Computed values

## monoclinic Ba$_{2}$SrCa$_{3}$Mg$_{6}$ (space group #12)
SevenNet-0 (machine-learned potential) results
bulk modulus: 19 GPa

## rhombohedral Y$_{3}$Co$_{7}$Ir$_{2}$ (space group #166)
SevenNet-0 (machine-learned potential) results
remark: doubtful: the cell is unstable against strain in DFT
bulk modulus: 125 GPa

## TiNiGe2 (space group P4/nmm)
MACE-MPA-0 (machine-learned potential) results
bulk modulus: 121 GPa

## rankinite (Ca$_{3}$Si$_{2}$O$_{7}$)
DFT-r2SCAN results
bulk modulus: 93 GPa

## rhombohedral CsScSe$_{2}$ (space group #160)
PET-OMat-S (machine-learned potential) results
bulk modulus: 37 GPa

## tetragonal Rb$_{3}$Cd$_{2}$Cl$_{2}$F$_{5}$ (space group #139)
DFT-r2SCAN results
bulk modulus: 36 GPa

## monoclinic TaS$_{5}$ (space group #11)
DFT-r2SCAN results
bulk modulus: 24 GPa

## orthorhombic SrMgAuGa$_{2}$ (space group #44)
DFT-r2SCAN results
bulk modulus: 61 GPa

## orthorhombic GdPtGe$_{2}$ (space group #71)
DFT-r2SCAN results
bulk modulus: 121 GPa

## monoclinic CH$_{4}$FMgNa$_{3}$O$_{7}$P$_{2}$ (space group #11)
r2SCAN+rVV10 results
bulk modulus: 55 GPa

## CdHg5SSe5 (space group P3m1)
Stillinger-Weber (force field) results
bulk modulus: 53 GPa

## orthorhombic Ga$_{3}$Al$_{2}$P$_{3}$S$_{3}$ (space group #25)
DFT-r2SCAN results
bulk modulus: 59 GPa

## trigonal AgSn$_{2}$Te$_{3}$ (space group #164)
DFT-r2SCAN results
bulk modulus: 50 GPa

## tetragonal V$_{5}$RuGe$_{2}$ (space group #115)
DFT-r2SCAN results
bulk modulus: 218 GPa

## monoclinic Na$_{2}$BiSbO$_{6}$ (space group #14)
DFT-r2SCAN results
bulk modulus: 122 GPa

## rhombohedral Li$_{4}$Fe$_{3}$GaO$_{8}$ (space group #166)
r2SCAN+U results
bulk modulus: 133 GPa

## CuMg(SO4)2 (space group P21/c)
r2SCAN+U results
bulk modulus: 68 GPa

## fluorite-type AuGa$_{2}$
DFT-HSE06 results
bulk modulus: 75 GPa

## FeSe2 (space group Pa-3)
r2SCAN+rVV10 results
bulk modulus: 130 GPa
observed: FeSe2 (marcasite-type orthorhombic, Pnnm): bulk modulus 121.6 GPa (single crystal, 300 K, single-crystal X-ray microdiffraction in diamond anvil cell)

## trigonal YPdPtAl (space group #164)
DFT-r2SCAN results
bulk modulus: 123 GPa

## Mg4RhPt3 (space group I4/mmm)
DFT-r2SCAN results
bulk modulus: 134 GPa

## Hf2PSe2 (space group R-3m)
r2SCAN+rVV10 results
bulk modulus: 51 GPa

## trigonal Mg$_{2}$HfRh$_{3}$ (space group #164)
DFT-r2SCAN results
bulk modulus: 155 GPa

## Nb4VRh5 (space group P4/mmm)
DFT-r2SCAN results
bulk modulus: 237 GPa

## Mg5Rh4Pd (space group P4/mmm)
DFT-r2SCAN results
bulk modulus: 123 GPa

## monoclinic Tm$_{2}$GaGe (space group #11)
DFT-r2SCAN results
bulk modulus: 86 GPa

## monoclinic Cu$_{2}$ZnSiTe$_{3}$S (space group #8)
r2SCAN+rVV10 results
bulk modulus: 66 GPa

## orthorhombic IrPdGe$_{2}$ (space group #31)
DFT-r2SCAN results
bulk modulus: 170 GPa

## Pt2Al (space group I4/mmm)
EAM (force field) results
remark: doubtful: it relaxed to a cell whose proportions differ from the given one's by over 8%
bulk modulus: 197 GPa

## Ta7Sb2O (space group I4/mmm)
DFT-r2SCAN results
bulk modulus: 76 GPa

## Dy3CuSiS7 (space group P63)
DFT-r2SCAN results
bulk modulus: 76 GPa

## ZrTa3C4 (space group I4/mmm)
SevenNet-l3i5 (machine-learned potential) results
bulk modulus: 298 GPa